DFT results

Within PBEsol, K2HF (space group #166) is found to have a calculated direct band gap of 4.317 eV. NaBC (space group #194) (ε_biax = -3% in the (0001) plane) was studied in TM, where its calculated direct band gap equals 0.427 eV. Within HSE06, Sr4GeTeI2 (space group P2/m) (+3% uniaxial strain along [100], other dimensions held) is found to have a calculated direct band gap of 0.748 eV, an energy relative to the unstrained structure of 4.644 meV/atom and an applied uniaxial stress (σ > 0 for tension) of 1.242 GPa. C14H24Pb2 (space group #12) was studied in TASK, where its calculated direct band gap equals 5.184 eV. PbTi2SnO6 (space group Fm-3m) (at 2 GPa) was studied in HSE06, where its calculated direct band gap equals 2.265 eV. Within HSE06, Cu3Sc3SiSe8 (space group #81) is found to have a calculated direct band gap of 2.531 eV. Sn3Se2I2 (space group #12) was studied in rev-vdW-DF2, where its calculated direct band gap equals 0.553 eV. Within HISS, MgHg3ZnTe5 (space group #160) (at a pressure of 3 GPa) is found to have a calculated direct band gap of 1.097 eV. In the lab, HgS (P3121) shows a band gap of 2.1 eV (red form). HgS (space group Pmmn) was studied in N12, where its calculated direct band gap equals 0.215 eV. Measurements on unstrained MgSiAs2 (I-42d) find a band gap of 1.83 eV. chalcopyrite MgSiAs2 (space group #122) (applied [100]–[001] shear of +0.75%) was studied in GW (G0W0@r2SCAN), where its calculated direct band gap equals 1.885 eV and its median energy of optical transitions equals 4.934 eV. Mg4SSe3 (space group #221) (at a pressure of 9 GPa) was studied in r2SCAN, where its calculated direct band gap equals 2.764 eV. Within r2SCAN, ZnGa2HfN4 (space group I-42m) is found to have a calculated direct band gap of 3.058 eV. Li2Ag2TiSe4 (space group #21) was studied in r2SCAN, where its calculated direct band gap equals 1.668 eV. Ag2GeSSe2 (space group #36) (ε_biax = +1.2% in the (001) plane) was studied in LDA (remark: doubtful: the gap is so narrow that the bands may be crossed or inverted), where its calculated direct band gap equals 0.334 eV. LiLa2CuO2S2 (space group #115) (ε_biax = +0.8% in the (100) plane) was studied in TASK, where its calculated direct band gap equals 2.945 eV. MgS (space group #160) was studied in HSEsol, where its calculated direct band gap equals 4.393 eV. C18H14O2Se2 (space group #2) (ε_biax = +1.5% in the (001) plane) was studied in AK13, where its calculated direct band gap equals 1.307 eV. Na2HgSiS4 (space group #121) was studied in r2SCAN+D4, where its calculated direct band gap equals 2.047 eV. Within r2SCAN+rVV10, CsAgBr2(100) (space group #129) (10.4 Å slab) is found to have a calculated direct band gap of 2.944 eV. YClBr2 (space group #12) (ε_biax = +2.25% in the (001) plane) was studied in rVV10, where its calculated direct band gap equals 3.653 eV. Within AM05, Li3H3I2ClBr3 (space group #8) (ε_biax = +1% in the (001) plane) is found to have a calculated direct band gap of 4.134 eV. CdHg6S7 (space group #160) was studied in HSE06, where its calculated direct band gap equals 0.540 eV and its directionally averaged hole effective mass (harmonic mean) equals 0.157 mₑ. Within r2SCAN, Ba6HfTi3O14 (space group #38) is found to have a calculated direct band gap of 2.351 eV. Al4PAs3 (space group #38) was studied in HSE06, where its calculated direct band gap equals 2.079 eV. Within HSE06, SrCaSc4O8 (space group #216) ((110) plane strained biaxially by +2.25%, remaining dimensions unchanged) is found to have a calculated direct band gap of 5.632 eV, an energy relative to the unstrained structure of 13.49 meV/atom and a ⟨σ_∥⟩ (tension positive) of 6.713 GPa. Within HSE06, Zn6SeS5 (space group #189) is found to have a calculated direct band gap of 1.435 eV. Ag2ZrCl6 (space group #148) was studied in GW (G0W0@r2SCAN), where its calculated direct band gap equals 4.724 eV. In experiments on Mn4Si7 (P-4c2), the smallest direct gap is 0.9 eV (film, optical absorption). Mn4Si7 (space group P-4c2) (+1.6% uniaxial strain along [001]) was studied in HISS, where its calculated direct band gap equals 1.454 eV. MgZn5Se4Te2(10-10) (space group #157) (6.2 Å slab) was studied in TM, where its calculated direct band gap equals 2.566 eV. Within HSE06, MgGa2Te4(101) (space group #121) (10.7 Å slab) is found to have a calculated direct band gap of 2.010 eV. Within evGW0@r2SCAN, Cs2KHS2O8 (space group C2/m) is found to have a calculated direct band gap of 8.638 eV. Within M06-2X, CdSnSiO5 (space group #15) is found to have a calculated direct band gap of 7.651 eV.